Simulation summary

Compound	Space group	System	Functional	Remark	Result	experiment
CuMnWO6	P42nm	-	r2SCAN+U	-	theoretical least direct gap 1.32 eV; theoretical band gap with spin-orbit coupling 1.11 eV	-
trigonal ScGaAlN3	P3m1	strained +1.8% in shear between [0001] and [11-20]	HSE06	-	theoretical smallest direct gap 3.184 eV	-
Fe2GeO4	Fd-3m	start: HSE06	spin-polarised G0W0@HSE06 (with r2SCAN+U's spin-orbit coupling added)	-	band gap by G0W0 from HSE06 with spin-orbit coupling 2.55 eV; splitting of the conduction edge between the spins by G0W0 from HSE06 with spin-orbit coupling 0.00 eV; margin from the conduction edge up to the lowest empty d level by G0W0 from HSE06 with spin-orbit coupling 1.33 eV	-
TaVO5	P21/c	-	r2SCAN	-	rms displacement along one axis at 0 K (Ta) 0.029 Å; rms displacement along one axis at 0 K (V) 0.036 Å; rms displacement along one axis at 0 K (O) 0.066 Å	-
hcp aluminium	P6_3/mmc	+1.6% strain along [0001], no Poisson relaxation	r2SCAN	-	density of states within about 0.2 eV of the Fermi level 0.391 states/eV per atom; mean Fermi velocity 15.18 10⁵ m/s	-
Si2N2O	Cmc21	interstitial H next to interstitial H	PBE0	the host may rearrange around H_i–H_i(-2)	binding energy (positive if they attract) (H_i(-1) + H_i(-1) → H_i–H_i(-2)) -0.13 eV	-
BaV8O16	P-1	-	r2SCAN+U shifted to the HSE06 gap	-	theoretical onset above band gap 0.11 eV; onset of direct absorption at 10 per μm 1.46 eV; direct absorption at 589 nm 13 per μm; efficiency of an ideal solar cell 0.5 μm thick by direct absorption 29.8 %	-
monoclinic Ca2LaRuO6	Pc	-	r2SCAN and HSE06	-	largest longitudinal e 0.28 C/m²; largest longitudinal d 4.0 pC/N; largest shear d 6.0 pC/N; size of hydrostatic d 0.6 pC/N; largest longitudinal g 19.8 mV m/N; largest thickness coupling k2 0.2 %	-
tetragonal zinc aluminum sulfide	I-4	-	HSE06	-	theoretical least direct gap 4.33 eV; theoretical band gap with spin-orbit coupling 4.29 eV	ZnAl2S4 (Fd-3m): band gap = 3.5 eV (single crystal, 300 K, optical absorption edge)
RbAcTiSe4	P21/m	-	r2SCAN+rVV10	-	energy of formation -1.8 eV per atom	-
rhombohedral AuBiTe2	R-3m	-	HSE06	-	lowest optical phonon at the zone centre (negative if imaginary) 38.77 cm⁻¹	-
hexagonal Mn3Ge(10-11)	P6_3/mmc	slab thickness = 12.0 Å	PBEsol	doubtful	surface energy 2.4 J/m²	-
Ti2WGe2	P4/mbm	spin-orbit: if heavy	the Boltzmann equation for a metal (r2SCAN, scaled by Ziman's formula, with PBEsol's spin-orbit correction)	-	phonon-limited resistivity at 77 K by Ziman's formula in r2SCAN, with any correction for spin-orbit coupling 9.22 μΩ cm	-
triclinic C13H7Cl3O2	P-1	-	r2SCAN+rVV10	-	gap slope with pressure -166 meV/GPa; theoretical gap slope with log volume 1.52 eV; theoretical least direct gap slope with log volume 1.49 eV; hydrostatic bulk modulus 9.2 GPa	-
TiTe4	P4/mcc	(100) surface, ending in Te over Te and Ti	r2SCAN+rVV10	-	outer atoms move out from slab middle (Te) -0.22 Å	-
tetragonal zirconium orthogermanate	I4_1/amd	electrons as charge carriers	HSE06+SOC	-	highest power factor over relaxation time (300 K) 7.7 ×10¹⁰ W/(m K² s); highest power factor over relaxation time (600 K) 25 ×10¹⁰ W/(m K² s); highest power factor over relaxation time (900 K) 43 ×10¹⁰ W/(m K² s)	-
monoclinic Li4GeRuO6	C2	-	r2SCAN	-	field gradient Vzz (Ge) 0.99 ×10²¹ V/m²; field gradient's asymmetry (Ge) 0.80; quadrupole coupling size (Ge) 4.69 MHz; highest NQR line (Ge) 0.739 MHz; field gradient Vzz (Ru) -19.5 ×10²¹ V/m²; field gradient's asymmetry (Ru) 0.05	-
Cd2SnGeP4	I-4	-	r2SCAN	-	mean electron mass 0.10 electron masses	-
tetragonal K2MgCl2I2	I4/mmm	-	LDA	-	theoretical band gap 3.7 eV	-
Ge22Sb18Se60 glass (at.%)	-	-	r2SCAN+rVV10	a learned potential made the glass	density 4.72 g/cm³	-
Sr2CaWO6	P21/c	Pm on Ca's site	r2SCAN with HSE06 band edges	further charges may be stable; 4f levels left out	transition level above valence band (+1/0) 4.03 eV; transition level below conduction band (+1/0) 0.59 eV	-
orthorhombic NiCuIn3	Imma	-	r2SCAN	-	nearest neighbours (Ni–In) 2.61 Å; nearest neighbours (Cu–In) 2.68 Å	-
monoclinic PbGaF5	C2/c	-	LDA	-	theoretical smallest direct gap 4.359 eV	-
cubic ordered Hg0.75Cd0.25Te	P-43m	-	r2SCAN+rVV10	-	density 7.32 g/cm³; energy above competing phases 4 meV/atom; cohesive energy 1.94 eV/atom; states at Fermi level 0.00 per eV per atom	-